[SevenNet-0+D3(BJ) (machine-learned potential)] NaOSY (Pmm2, orthorhombic): mean atomic volume = 22.5 Å^3/atom
[DFT (PBE)] Ca4Gd2Mg3 (I4/mmm): mean atomic volume = 33.5 Å^3/atom
[r2SCAN+rVV10] BiCl3F2Rb2 (Pm, monoclinic): mean atomic volume = 25.4 Å^3/atom
[r2SCAN+rVV10] BiEuSn (I41/amd, tetragonal): mean atomic volume = 29.0 Å^3/atom
[r2SCAN meta-GGA] AgMgSb (P4/nmm, tetragonal): mean atomic volume = 22.4 Å^3/atom [lab value: AgMgSb (I-4c2): volume 22.27 Å³/atom (diffraction)]
[r2SCAN meta-GGA] O6SbSr2Tl (P21/c, monoclinic): mean atomic volume = 14.0 Å^3/atom
[r2SCAN meta-GGA] AgCl5Cs2Cu (P4/mmm, tetragonal): mean atomic volume = 29.8 Å^3/atom
[DFT (PBE)] ILu3O4 (P4/mmm, tetragonal): mean atomic volume = 17.5 Å^3/atom
[PET-OMAD-S (machine-learned potential)] ordered In0.5Al0.5Sb (R3m, rhombohedral): mean atomic volume = 31.8 Å^3/atom
[r2SCAN+D3(BJ)] N3Rb (P4/mmm, tetragonal), +1.5% biaxial strain parallel to (100): mean atomic volume = 19.4 Å^3/atom
[r2SCAN meta-GGA] AgCs (Fm-3m, cubic): mean atomic volume = 54.9 Å^3/atom
[MACE-MPA-0 (machine-learned potential)] cubic F2Sr, +1% biaxial strain parallel to (001): mean atomic volume = 17.2 Å^3/atom [lab value: unstrained F2Sr (Fm-3m): volume 15.54 Å³/atom (diffraction)]
[r2SCAN meta-GGA] Cs2PoO3 (P21/c): mean atomic volume = 25.4 Å^3/atom
[r2SCAN meta-GGA] Mn4Ni3Be3Si2 (P-6m2): mean atomic volume = 11.3 Å^3/atom
[r2SCANh] CrCuF6 (R-3, rhombohedral): mean atomic volume = 11.0 Å^3/atom
[r2SCAN+U+rVV10] CrF5Sc (C2/c, monoclinic): mean atomic volume = 13.4 Å^3/atom
[r2SCAN+rVV10] BKS2 (C2/m, monoclinic): mean atomic volume = 22.1 Å^3/atom [lab value: BKS2 (R-3c): volume 24.41 Å³/atom (diffraction)]
[r2SCAN+U] NaO5V4 (P1, triclinic): mean atomic volume = 10.4 Å^3/atom
[DFT (PBEsol)] ClCs4F3 (Pm-3m, cubic): mean atomic volume = 31.3 Å^3/atom
[r2SCAN meta-GGA] Hf2N2O (Iba2, orthorhombic): mean atomic volume = 12.7 Å^3/atom
[r2SCAN meta-GGA] CuGaGe2As4 (Pmn21): mean atomic volume = 22.1 Å^3/atom
[r2SCAN meta-GGA] MgN6 (Pnnm, orthorhombic): mean atomic volume = 13.7 Å^3/atom
[PET-OMat-S+D3(BJ) (machine-learned potential)] Os2Si3 (P-4c2): mean atomic volume = 13.9 Å^3/atom [lab value: volume 13.75 Å³/atom (diffraction)]
[r2SCAN meta-GGA] BaSn4 (P6/mmm, hexagonal): mean atomic volume = 31.6 Å^3/atom